Computed values

Within r2SCAN+rVV10, cesium aluminum chloride (CsAlCl4) (space group I-4) is found to have a crystallographic density Dx of 2.86 g/cc, a decomposition energy (negative if stable) of -50 meV per atom and a cohesive energy of 3.77 eV per atom. silver chloride (AgCl3) (space group C2) was studied in DFT-PBE, where its crystallographic density Dx equals 2.85 g/cc, its decomposition energy (negative if stable) equals 35 meV per atom and its cohesive energy equals 1.96 eV per atom. Within DFT-PBE, thallium barium tantalum oxide (TlBa2TaO6) (space group Fm-3m) is found to have a crystallographic density Dx of 8.16 g/cc, a decomposition energy (negative if stable) of -7 meV per atom and a cohesive energy of 5.66 eV per atom. As measured, TlF (Pbcm) has a cohesive energy of 582 kJ/mol (heats of formation). As measured, TlF (α) has a density of 8.36 g/cm³. Within r2SCAN+rVV10, thallium fluoride (TlF) (space group I4/m) is found to have a crystallographic density Dx of 7.72 g/cc, a decomposition energy (negative if stable) of 69 meV per atom and a cohesive energy of 3.44 eV per atom. bismuth tin bromide (Bi2Sn3Br6) (space group R-3m) was studied in vdW-DF-cx, where its crystallographic density Dx equals 5.53 g/cc and its decomposition energy (negative if stable) equals 54 meV per atom. Within DFT-r2SCAN, rubidium zirconium fluoride (RbZr2F9) (space group Pnma) is found to have a crystallographic density Dx of 4.90 g/cc, a decomposition energy (negative if stable) of 52 meV per atom and a cohesive energy of 5.54 eV per atom. Cl2F5Mn2Rb (space group I4/mmm) was studied in DFT-r2SCAN, where its crystallographic density Dx equals 3.40 g/cc, its decomposition energy (negative if stable) equals 124 meV per atom, its cohesive energy equals 3.85 eV per atom and its electronic DOS g(EF) equals 0.18 per eV per atom. Within DFT-PBEsol, potassium manganese fluoride (KMnF4) (space group P2_1/c) is found to have a crystallographic density Dx of 3.24 g/cc. Within DFT-r2SCAN, potassium silver barium oxide (KAg2BaO4) (space group P4/mmm) is found to have a crystallographic density Dx of 5.90 g/cc, a cohesive energy of 3.62 eV per atom and an electronic DOS g(EF) of 0.293 per eV per atom. Within r2SCAN+rVV10, potassium sodium telluride (KNaTe) (space group P4/nmm) is found to have a crystallographic density Dx of 3.07 g/cc, a decomposition energy (negative if stable) of 12 meV per atom and a cohesive energy of 2.71 eV per atom. Within DFT-r2SCAN, lithium lanthanum silver oxide (LiLa4AgO8) (space group Cmmm) is found to have a crystallographic density Dx of 6.43 g/cc, a decomposition energy (negative if stable) of -20 meV per atom and a cohesive energy of 6.00 eV per atom. Experimentally, NaBH4 (face-centred cubic, Fm-3m) has a density of 1.074 g/cm³. Within DFT-r2SCAN, NaBH4 (space group P42/nmc) is found to have a crystallographic density Dx of 1.17 g/cc and a cohesive energy of 3.15 eV per atom. Within r2SCAN+U+rVV10, aluminum chromium fluoride (AlCrF6) (space group Fm-3m) is found to have a crystallographic density Dx of 3.18 g/cc and a decomposition energy (negative if stable) of 41 meV per atom. Within r2SCAN+U+rVV10, strontium iron scandium oxide (SrFeScO4) (space group P2_1/m) is found to have a crystallographic density Dx of 4.39 g/cc. Within DFT-PBE, lutetium iridium silicide (LuIrSi) (space group Pnma) is found to have a crystallographic density Dx of 12.67 g/cc, a decomposition energy (negative if stable) of -78 meV per atom, a cohesive energy of 6.43 eV per atom and an electronic DOS g(EF) of 0.32 per eV per atom. In the lab, LiPt2 (Fd-3m) shows a = 7.6 Å (diffraction). Within DFT-PBEsol, intermetallic LiPt2 (space group Fd-3m) is found to have a crystallographic density Dx of 13.30 g/cc, a nearest-neighbor distance averaged over all atoms of 2.747 Å, an a of 7.348 Å and a ⟨d⟩ from the Li site to its 16 NNs of 3.080 Å. Measurements on NiSb (P63/mmc) find a density of 8.23 g/cm³ (hexagonal). breithauptite (NiSb) was studied in DFT-r2SCAN, where its crystallographic density Dx equals 8.75 g/cc, its decomposition energy (negative if stable) equals -76 meV per atom, its cohesive energy equals 3.85 eV per atom and its electronic DOS g(EF) equals 0.43 per eV per atom. sodium copper hafnium selenide (NaCuHfSe3) (space group Cmcm) was studied in r2SCAN+rVV10, where its crystallographic density Dx equals 6.52 g/cc, its decomposition energy (negative if stable) equals 13 meV per atom and its cohesive energy equals 4.55 eV per atom. HI2Y (space group P6_3/mmc) was studied in r2SCAN+D4, where its crystallographic density Dx equals 5.28 g/cc and its decomposition energy (negative if stable) equals -46 meV per atom. Within DFT-PBE, rubidium niobium molybdenum sulfide (RbNbMo2S3) (space group P2_1/m) is found to have a crystallographic density Dx of 4.62 g/cc, a decomposition energy (negative if stable) of 93 meV per atom, a cohesive energy of 5.06 eV per atom and an electronic DOS g(EF) of 0.53 per eV per atom. monoclinic Ba2BiO6Ta was studied in DFT-r2SCAN, where its crystallographic density Dx equals 8.01 g/cc, its decomposition energy (negative if stable) equals 10 meV per atom and its cohesive energy equals 5.91 eV per atom. Within DFT-PBEsol, sodium magnesium titanium sulfide (Na5Mg3Ti2S10) (space group C2/m) is found to have a crystallographic density Dx of 2.67 g/cc and an electronic DOS g(EF) of 0.28 per eV per atom. intermetallic Sc4AlSn (space group P-6m2) was studied in DFT-PBE, where its crystallographic density Dx equals 4.08 g/cc, its cohesive energy equals 4.30 eV per atom and its electronic DOS g(EF) equals 1.29 per eV per atom. Within DFT-r2SCAN, CrSbO3 (space group R-3) is found to have a crystallographic density Dx of 4.78 g/cc, a decomposition energy (negative if stable) of -4 meV per atom and a cohesive energy of 4.84 eV per atom.